Crystal & Symmetry & experiment & Theory & Result \\
\hline
rhombohedral calcium monouranate & - & - & r²SCAN+rVV10 & calculated E$_g$ (direct) 2.77 eV \\
Al$_2$C$_2$Th & P-3m1, trigonal & - & vdW-DF3-opt2 & atomic volume 13.6 Å³ per atom \\
CrFLi$_3$O$_3$ & P2/m, monoclinic & - & r²SCAN+U & atomic volume 8.0 Å³ per atom \\
KS$_2$Sb & C2/c, monoclinic & band gap = 1.67 eV (polycrystal, 300 K, database entry flagged as not calculated) & DFT-HSE06 & calculated bandgap energy 2.21 eV \\